DFT results

At the DFT-r2SCAN level, Ba2In3Al5 (P-4m2, tetragonal) shows a volume of 26 Å³ per atom.
At the revTPSS level, RbLaO2 (R3m, rhombohedral) shows a volume of 20 Å³ per atom. When RbLaO2 (R-3m) is measured, the volume is 19.82 Å³/atom (diffraction).
According to DFT-r2SCAN, Ga5Al3Sb6As2 (Cm, monoclinic) has a volume of 27 Å³ per atom.
At the r²SCAN+D3(BJ) level, TiPtO4 (Cmmm, orthorhombic) shows a volume of 11 Å³ per atom.
At the DFT-r2SCAN level, Ca2NiPt2 (Immm, orthorhombic) shows a volume of 20 Å³ per atom.
At the vdW-DF3-opt1 level, NbMo2Se2Te4 (P3m1, trigonal) (at 4.5 GPa) shows a volume of 23 Å³ per atom.
According to DFT-r2SCAN, Nb3ZnIn2 (P4/mmm, tetragonal) has a volume of 18 Å³ per atom.
At the EAM (force field) level, Ti3Co2Al3 (P-62m, hexagonal) (remark: doubtful: it relaxed to a cell whose proportions differ from the given one's by over 8%) shows a volume of 16 Å³ per atom.
According to r²SCAN+rVV10, Zr2WSe7 (P21/m, monoclinic) has a volume of 24 Å³ per atom.
According to GFN1-xTB (tight binding), SiSn (P-6m2, hexagonal) (at 3 GPa) has a volume of 26 Å³ per atom.
According to DFT (LDA), CsKPdCl4 (Pmmm) (+3% biaxial strain in the (001) plane) has a volume of 30 Å³ per atom.
At the r²SCAN+rVV10 level, FeAg3 (Pm-3m) (remark: not the ground state) shows a volume of 16 Å³ per atom.
According to DFT-r2SCAN, Ti3MoN4 (P-6m2, hexagonal) has a volume of 10 Å³ per atom.
According to DFT-r2SCAN, Mg4Ni9Ge6 (P6/mmm) has a volume of 14 Å³ per atom.
At the DFT-r2SCAN level, Ta6MoFe (I4/mmm, tetragonal) shows a volume of 17 Å³ per atom.
According to DFT-r2SCAN, CeLuCu2O2S2 (P4mm, tetragonal) has a volume of 15 Å³ per atom.